Simulation summary

HSE06 hybrid DFT gives Fe on Al's site in α-Al2O3 (space group R-3c) a spin magnetic moment in the +2 charge state of 3 μB, a spin magnetic moment in the +1 charge state of 2 μB, a spin magnetic moment in the 0 charge state of 5 μB, a spin magnetic moment in the -1 charge state of 4 μB and a spin magnetic moment in the -2 charge state of 3 μB.

r2SCAN meta-GGA predicts that Ti₃Al glass (remark: a learned potential made the glass; some cells are partly ordered; not converged) has a Seebeck coefficient α (T = 300 K) of 0.5 uV/K.

r2SCAN meta-GGA gives Ca as a dilute alloying solute in Ru₂Y₅ (space group C2/c, No. 15) (remark: it replaces Y) a ΔH_soln (at solute saturation) of 0.30 eV and a relaxation volume ΔV_rel of 1.8 Å³ per solute atom.

r2SCAN meta-GGA gives MgCN₂ (space group R3̄m, No. 166) (under an applied pressure of 12 GPa) a lattice parameter a of 3.114 Å, a c of 13.98 Å, a theoretical density of 2.728 g cm⁻³, a ⟨dNN⟩ of 1.441 Å, a shortest N–neighbor distance in the first coordination shell of 1.217 Å and a longest N–X distance (X = first-shell neighbor) of 1.217 Å. When MgCN2 (R-3m) at ambient pressure is measured, a = 3.273, c = 14.128 Å (powder X-ray diffraction).

r²SCAN+D3(BJ) gives ZnAs₂Te (space group R3m, No. 160) (ε_biax = -0.5% in the (0001) plane) a harmonic average of the effective mass of holes over crystal directions of 0.251 m0, an energy relative to the unstrained structure of 0.503 meV per atom and an avg. in-plane stress (+ = tension) of -0.583 GPa.

HSE06 hybrid DFT gives a configurationally random alloy of CuGa(Te₀.₂₅Se₀.₇₅)₂ (space group I4̄2d, No. 122) a calculated band gap with SOC of 1.18 eV and a calculated band gap bowing parameter of 0.89 eV.

r²SCAN+U gives CoFe₃Cr₂P₆O₂₄ (space group R3, No. 146) a mean net atomic charge of Co from Bader analysis of 1.86 e, a mean net atomic charge of Fe from Bader analysis of 2.04 e, a mean net atomic charge of Cr from Bader analysis of 2.01 e, a mean net atomic charge of P from Bader analysis of 3.90 e and a mean net atomic charge of O from Bader analysis of -1.48 e.

DFT (PBEsol) predicts that Nb2Cu (space group P63/mmc) (at 5 GPa) has a V/N of 15 Å^3/atom.

DFT (PBEsol) predicts that cotunnite HfO2 (space group Pnma) has an ε∞ (isotropic average) of 5.782 and a mean long-wavelength refractive index of 2.405. Experiment gives HfO2 (phase not stated) an electronic permittivity of 4 (refractive index squared) and a refractive index of 2.08 (at 480 nm).

r²SCAN+rVV10 predicts that SrLiAs (space group P6₃/mmc, No. 194) has a theoretical density of 4.00 g cm⁻³, a decomposition energy (negative if stable) of -68 meV per atom and an energy of cohesion of 3.42 eV per atom.

r²SCAN+rVV10 predicts that IrGe (001) on a c-BN (100) substrate (remark: this method failed a lab check: work of separation) has an ideal work of separation (W_sep) of 2.86 J/m2.

r2SCAN meta-GGA gives MnIr2Zn (space group Fm-3m) a DOS at EF of 0.53 per eV per atom.